1. Na2TlGdCl6 (R-3): r2SCAN+rVV10 ρ 3.49 g/cm³, signed distance to the hull of all other phases (positive above) 64 meV/atom, cohesion energy 3.81 eV atom⁻¹
2. LuIrH (P4/mmm): r2SCAN+rVV10 average volume per atom 13 Å^3/atom
3. Ba2CaZr3O9 (Cmmm): DFT-LDA (remark: doubtful) mh* (harmonic average over directions) 1.191 mₑ
4. InP with Zn impurities at 10^17.05 cm⁻³, grown at 800 °C under conditions corresponding to 0.7 on a scale from anion-poor (0) to anion-rich (1): VASP (PBEsol with hybrid band edges) (remark: in holes, at the solubility limit) log10 of the maximum achievable doping in cm⁻³ 18.22
5. alpha-MnTe (P63/mmc): r2SCAN+rVV10 largest site-resolved magnetic moment 4.35 μ_B, net magnetization 0.00 T, energy gain of the FM state over the most stable alternative spin configuration -163 meV per magnetic atom; vs expt.: ordered moment 5 μB (NiAs type, for Mn)
6. Sr2AlOsO6 (Fm-3m): r2SCAN meta-GGA net magnetization 0.00 T, energy gain of the FM state over the most stable alternative spin configuration -95.9 meV per magnetic atom
7. Cs2HfF6 (Fm-3m): HSEsol average volume per atom 22 Å^3/atom; vs expt.: Cs2HfF6 (P-3m1): volume 19.65 Å³/atom (diffraction)
8. BaMnSbF (P4/nmm): r2SCAN+U average volume per atom 25 Å^3/atom
9. RbTaF6 (F-43m): DFT (PBE) net magnetization 0.0 μ_B/atom
10. SiO2 (Cmcm), ε_biax = +0.5% in the (100) plane: DFT (PBEsol) strain energy 0.254 meV/atom, ⟨σ∥⟩ (tension positive) 0.265 GPa
11. Sc3AlN4 (I4/mmm), ε_biax = +0.5% in the (001) plane: DFT (PBE) electron effective mass 0.23 mₑ
12. rhombohedral Ni3S2, ε_biax = +1.5% in the (0001) plane: MACE-MPA-0 (machine-learned potential) softest optical mode frequency at q = 0 (negative if unstable) 135.5 cm⁻¹